Measurements on MoB (I41/amd) find a bulk modulus of 311 GPa (powder, angle-dispersive X-ray diffraction in a diamond anvil cell). r2SCAN, Reuss's bound at 300 K predicts that β-MoB (space group Cmcm) has a r2SCAN Reuss-averaged bulk modulus at 300 K of 312.2 GPa.